Computed values

Compound  Symmetry  System  measured  Method  Remark  Result
cubic Cl6 Cs2 Li1 Lu1  Fm-3m  -  -  r2SCAN+rVV10  -  net magnetic moment μ 0.00 Bohr magnetons per atom
alpha-cristobalite SiO2  P41212  at 3 GPa  SiO2 (P41212) at ambient pressure: C12 = 3.8 GPa (single crystal, Brillouin scattering), C33 = 42.4 GPa (single crystal, Brillouin scattering); SiO2 (P43212) at ambient pressure: Young's modulus = 65.2 GPa (Hill average of Brillouin-scattering elastic constants), C11 = 59.4 GPa (Brillouin scattering), C13 = -4.4 GPa (Brillouin scattering); SiO2 (α-cristobalite, P41212) at ambient pressure: shear modulus = 39.1 GPa (298 K, Voigt-Reuss-Hill average)  PET-OMAD-S (machine-learned potential)  -  Hill shear modulus 38.01 GPa; VRH-averaged elastic modulus E 78.25 GPa; C11 68.79 GPa; C12 17.76 GPa; C13 7.81 GPa; C33 50.26 GPa
rhombohedral Al1 In1 Mg1 O4  R3m  -  -  DFT (PBEsol)  -  lowest optical phonon frequency at Γ (imaginary shown as negative) 117.6 1/cm; mean κ_lat (T = 300 K) 22.90 W/m-K; 300 K lattice thermal conductivity (LTC) transverse to the c axis 26.09 W/m-K; c-axis lattice thermal conductivity at 300 K 16.51 W/m-K; direction-averaged lattice contribution to the thermal conductivity at 300 K with every element isotopically pure 23.04 W/m-K; ⟨ε∞⟩ 3.642
orthorhombic Ba1 Na2 Pt1  Cmcm  -  -  DFT (r2SCAN)  -  calculated band-gap energy 0.00 eV
trigonal Ag1 Cu1 Ir1 Rh1  P3m1  -  -  revPBE  -  calculated band-gap energy 0.00 eV
rhombohedral Al1 Bi2 In1  R-3m  -  -  DFT (PBE)  -  a-axis lattice constant 4.267 Å; c-axis lattice parameter 22.27 Å; crystal density 7.939 g cm⁻³; mean NN distance 3.021 Å; minimum distance between any two atoms 2.952 Å
GaBr3  R-3c  -  -  DFT (PBEsol)  -  lowest optical phonon frequency at Γ (imaginary shown as negative) 33.81 1/cm
NO3Br  P21  -  -  the Bethe-Salpeter equation for an X-ray absorption spectrum (on r2SCAN's bands)  -  BSE-calculated cross-section σ at the first peak of the nitrogen K-edge NEXAFS spectrum 7.210 Mb
rhombohedral Ca1 P2 Se6 Sn1  R3  -  -  DFT (r2SCAN)  -  crystal density 4.05 g cm⁻³; E_compound − E_competing phases 36 meV/atom; atomisation energy per atom 3.37 eV/atom
tetragonal Ag1 Dy2 Rh1  P4/mmm  -  -  DFT (r2SCAN)  -  cell volume per atom 21.6 Å³/atom
monoclinic Ag2 Te4 Th1 Tl2  C2/m  -  -  r2SCAN+rVV10  without LO-TO splitting  top zone-centre optical mode 140 1/cm
rock-salt BaS  Fm-3m  +1% biaxial strain in the (001) plane, other dimensions held  unstrained BaS (Fm-3m): band gap = 4.0 eV  hybrid DFT (HSE06)  -  calculated band-gap energy 3.10 eV
CsErCdTe3  Cmcm  -  volume = 36.59 Å³/atom (293 K, diffraction)  DFT (r2SCAN)  -  cell volume per atom 37.9 Å³/atom
orthorhombic Cs1 F3 O2 W1  Ima2  -  -  DFT (r2SCAN)  -  static relative permittivity 7.6
cubic H12 Na5 Ni3  Im-3m  -  -  DFT (PBE)  -  cell volume per atom 8.9 Å³/atom
matlockite-type BaFI  P4/nmm  -  -  PET-OMAD-S (machine-learned potential)  without LO-TO splitting  top zone-centre optical mode 234 1/cm